Computed values

compound & space group & case & functional & remark & result & measured \\
\hline
Sc4AsTe3 & P63/mmc, no. 194 & - & r2SCAN+rVV10, harmonic, at constant volume & - & harmonic heat capacity at 298 K by r2SCAN 188.8 J/(mol K) & - \\
ReTiS4 & R3m, no. 160 & - & PBEsol+DMFT & - & electronic heat capacity coefficient γ 12.780 mJ/(mol K²) & - \\
Fe4IrAl5 & P4/mmm, no. 123 & +1.6% biaxial strain in the (001) plane & PBEsol+DMFT & - & electronic heat capacity coefficient γ 49.36 mJ/(mol K²) & - \\
PbSi5C6 & Pmm2 & - & PET-OMAD-S (machine-learned potential) & - & lowest optical phonon at the zone centre (negative if imaginary) 107.0 cm⁻¹; mean linear thermal expansion coefficient at 300 K 2.837 10⁻⁶/K; mean Grüneisen parameter at 300 K 0.747; heat capacity at constant pressure at 300 K 180.4 J/(mol K); entropy at 298.15 K 142.8 J/(mol K) & - \\
Hf4In2BN & P-3m1, no. 164 & - & r²SCAN & - & energy above hull 35 meV/atom; cohesive energy 5.98 eV/atom; states at Fermi level 0.34 per eV per atom; unenhanced Sommerfeld coefficient 6.32 mJ/(mol K²); density 11.27 g/cm³; formation energy with spin-orbit coupling -0.828 eV/atom & - \\
VPd5Pt2 & Pbam, no. 55 & - & r²SCAN & - & energy above hull 6 meV/atom; cohesive energy 4.81 eV/atom; states at Fermi level 0.96 per eV per atom; unenhanced Sommerfeld coefficient 18.08 mJ/(mol K²); density 13.71 g/cm³; formation energy with spin-orbit coupling -0.238 eV/atom & - \\
Sr2NbO4 & I4/mmm, no. 139 & - & PBEsol+DMFT & - & electronic heat capacity coefficient γ 13.265 mJ/(mol K²) & - \\
Hf-Si-O-N glass (cation ratio Hf:Si = 70:30, N/(N+O) = 0.5) & - & - & r2SCAN+rVV10 & a learned potential made the glass & vibrational entropy at 300 K 2.19 k_B per atom; zero-point energy 79.6 meV/atom & - \\
A15 Ta3Sn & - & - & r²SCAN & - & vibrational entropy (50 K) 20.8 J/(mol K); vibrational entropy (100 K) 62.0 J/(mol K); vibrational entropy (200 K) 120.8 J/(mol K); vibrational entropy (298 K) 158.8 J/(mol K); vibrational entropy (600 K) 227.2 J/(mol K); vibrational entropy (1000 K) 278.0 J/(mol K) & - \\
Na2Cu2TeO6 & C2/m & - & r²SCAN & - & vibrational entropy (50 K) 13 J/(mol K); vibrational entropy (100 K) 53 J/(mol K); vibrational entropy (200 K) 143 J/(mol K); vibrational entropy (298 K) 221 J/(mol K); vibrational entropy (600 K) 388 J/(mol K); vibrational entropy (1000 K) 522 J/(mol K) & - \\
NiFe2Se4 & C2/m, no. 12 & (001) surface plane, 5.2 Å film & PBEsol+DMFT & - & electronic heat capacity coefficient γ 23.044 mJ/(mol K²) & - \\
HfAlOx glass (Hf:Al = 62:38) & - & - & r2SCAN+rVV10 & a learned potential made the glass & vibrational entropy at 300 K 2.15 k_B per atom; zero-point energy 75.6 meV/atom & - \\
ErFe2Si2 & I4/mmm, no. 139 & +1% biaxial strain in the (001) plane & PBEsol+DMFT & - & electronic heat capacity coefficient γ 14.065 mJ/(mol K²) & - \\
IrTe2 & C2/m & - & PBEsol with spin–orbit coupling & - & electron phonon coupling lambda 0.11; three lowest branches share of lambda 18 %; superconducting temperature 0.00 K; superconducting temperature anisotropic 0.00 K; Sommerfeld coefficient with phonon enhancement 1.4 mJ/(K² mol of formula units); states of both spins at Fermi level 0.17 per eV per atom & Sommerfeld coefficient 1.8 mJ/(mol K²) (at low temperatures, from the heat capacity, on a polycrystal) \\
Ba2Pd8As & Amm2, no. 38 & - & r²SCAN & - & energy above hull 0.0 meV/atom; cohesive energy 4.17 eV/atom; states at Fermi level 0.46 per eV per atom; unenhanced Sommerfeld coefficient 11.9 mJ/(mol K²); density 9.10 g/cm³ & - \\
Sr3MgAu3 & C2/m, no. 12 & - & r²SCAN & - & energy above hull 23 meV/atom; cohesive energy 3.20 eV/atom; states at Fermi level 0.47 per eV per atom; unenhanced Sommerfeld coefficient 7.84 mJ/(mol K²); density 7.31 g/cm³; formation energy with spin-orbit coupling -0.723 eV/atom & - \\